Formula, Symmetry, System, Functional, Remark, Result, expt.
3R-tungsten diselenide, R3m, -, r²SCAN+rVV10, -, heat of formation -0.6 eV/atom, WSe2 (P63/mmc): formation enthalpy = -185.3 kJ/mol (298 K)
tetradymite-type Sb₂SeTe₂, -, -, optPBE-vdW, without LO-TO splitting, top zone-centre optical mode 173 cm-1, "highest zone-centre phonon = 168 cm⁻¹ (rhombohedral tetradymite-type, 300 K, polarised micro-Raman)"
YCuS₂, P2₁2₁2₁, -, DFT (r2SCAN), -, elastic stiffness constant C11 111 GPa; elastic stiffness constant C12 60.8 GPa; elastic stiffness constant C13 66.9 GPa; elastic stiffness constant C22 112 GPa; elastic stiffness constant C23 55.0 GPa; elastic stiffness constant C33 128 GPa, -
MgTi₂Pd₃, P4/mmm, -, DFT (r2SCAN), -, mean Bader charge on magnesium atoms 1.56 e; mean Bader charge on titanium atoms 1.31 e; mean Bader charge on palladium atoms -1.40 e, -
V₁₀Si₆B, P-31m, -, DFT (r2SCAN), -, EFG tensor eigenvalue V_zz for Si 3.52 ×10²¹ V/m²; Si quadrupolar asymmetry parameter η_Q 0.96; EFG tensor eigenvalue V_zz for B -0.38 ×10²¹ V/m²; B quadrupolar asymmetry parameter η_Q 0.00; B NQCC (absolute value) 0.374 MHz; highest B NQR frequency 0.187 MHz, -
tantalum nitride (100) (Fm-3m) contact on silver indium telluride (001) (I-42d), -, -, r²SCAN+rVV10 with HSE06 band edges, this method failed a lab check: a barrier's change between two metals on one substrate, Schottky barrier Φ_n 0.74 eV; Schottky barrier Φ_p 0.05 eV, -
Co₂NiAl₂, R3m, -, AM05, doubtful: it includes the strain energy of another functional's geometry, heat of formation -0.4 eV/atom, -
LiAuH₂, R-3m, under uniaxial strain of -3% in the [0001] direction, WC, -, average volume per atom 10 Å³ per atom, -